At the HISS+SOC level, 4Ha-TaSe<sub>2</sub> (under biaxial strain of -2% in the (0001) plane) shows a calculated band gap of 0.00 eV. Experiment gives unstrained TaSe2 (phase not stated) a band gap of 0 eV (a metal, no gap). At the HSE06 level, MnRb<sub>3</sub>Br<sub>5</sub> (I4/mcm, tetragonal) shows a calculated band gap of 4.84 eV. At the HSE06 level, Pt<sub>3</sub>Se<sub>4</sub> (P2/m, monoclinic) shows a calculated band gap of 0.00 eV. At the HSE06 level, Sr<sub>2</sub>TlKCl<sub>6</sub> (R3, rhombohedral) shows a calculated band gap of 5.47 eV. At the HSE06 level, RbHCl<sub>2</sub> (I4/mcm, tetragonal) shows a calculated band gap of 6.74 eV. According to PBEsol, the (110) surface of Pt4AuCu (P4/mmm) (9.8 Å film) has a calculated band gap of 0.00 eV. At the OFR2 level, V<sub>2</sub>ZnO<sub>6</sub> (Amm2, orthorhombic) shows a calculated band gap of 1.61 eV. Measurements on V2ZnO6 (C2/m) find a band gap of 2.09 eV (powder, diffuse reflectance). According to HSE06, AgLiSc<sub>2</sub>Se<sub>4</sub> (Ima2, orthorhombic) has a calculated band gap of 1.54 eV. According to r²SCAN0, Mg2Zn2S3Te (P3m1) (at 4 GPa) has a calculated band gap of 2.13 eV. At the r2SCAN level, AlRu<sub>2</sub>Ge<sub>2</sub> (I4/mmm, tetragonal) shows a calculated band gap of 0.00 eV. At the r2SCAN level, Ga<sub>4</sub>In<sub>3</sub>Sb<sub>7</sub> (R3m, rhombohedral) shows a calculated band gap of 0.00 eV. According to HSE06, CrSr<sub>2</sub>O<sub>4</sub>Cl (Pbcm, orthorhombic) has a calculated band gap of 2.38 eV. At the HSE06 level, AgSbTeSe (P4/mmm) shows a calculated band gap of 0.00 eV. According to TASK, Y2CuAgSe4 (C2/m) (C2/m order with 100% unlike pairs) has a calculated band gap of 1.99 eV. According to vdW-DF3-opt1, ordered Cs<sub>0.5</sub>Rb<sub>0.5</sub>MgSb (P4mm, tetragonal) has a calculated band gap of 0.92 eV. According to LDA, Ti<sub>2</sub>ZrCaO<sub>7</sub> (C2, monoclinic) has a calculated band gap of 3.68 eV. According to HISS, a (110)-oriented film of RhMnTiHf (~9 Å thick, outermost Mn replaced by Cu) has a calculated band gap of 0.00 eV. According to HSE06, Zn<sub>2</sub>Rh<sub>3</sub>Sb (P-3m1, trigonal) has a calculated band gap of 0.00 eV. According to TPSS, AlLaS<sub>3</sub> (R-3c, rhombohedral) has a calculated band gap of 1.65 eV. At the vdW-DF3-opt2 level, InPt<sub>2</sub>Ti<sub>2</sub>Sb (I-42d, tetragonal) shows a calculated band gap of 0.74 eV. According to HSE06, Rb2NaLiSe2 (Ibam) has a calculated band gap of 3.16 eV. According to HSE06, GaRh<sub>2</sub>As (Pmn2<sub>1</sub>, orthorhombic) has a calculated band gap of 0.00 eV. At the HSE06 level, Mg<sub>3</sub>CaCs<sub>4</sub>F<sub>12</sub> (R-3m, rhombohedral) shows a calculated band gap of 9.19 eV. At the r²SCAN50 level, LiNCO (Pm, monoclinic) shows a calculated band gap of 8.47 eV. At the r2SCAN level, Mn<sub>3</sub>Gd<sub>2</sub>Sb<sub>4</sub>S<sub>12</sub> (P-1, triclinic) shows a calculated band gap of 1.23 eV. According to HSE06, Ga<sub>6</sub>PSb<sub>5</sub> (P3m1, trigonal) has a calculated band gap of 0.00 eV. According to r²SCAN+SOC, Pd<sub>2</sub>PtSe<sub>6</sub> (C2/m, monoclinic) has a calculated band gap of 0.00 eV. At the r2SCAN level, Nb<sub>3</sub>Ti (P4/mmm, tetragonal) shows a calculated band gap of 0.00 eV. According to HSE06, GaAl<sub>4</sub>As<sub>4</sub>Bi (I-4m2, tetragonal) has a calculated band gap of 1.14 eV. According to HSE06, PbTl<sub>2</sub>CsBr<sub>5</sub> (Immm, orthorhombic) has a calculated band gap of 3.06 eV. According to HSE06, C<sub>3</sub>H<sub>16</sub>Cd<sub>2</sub>N<sub>2</sub>O<sub>14</sub>S<sub>3</sub> (P-1, triclinic) has a calculated band gap of 6.23 eV. According to HSE06, SrLiAs (P-6m2) has a calculated band gap of 1.21 eV.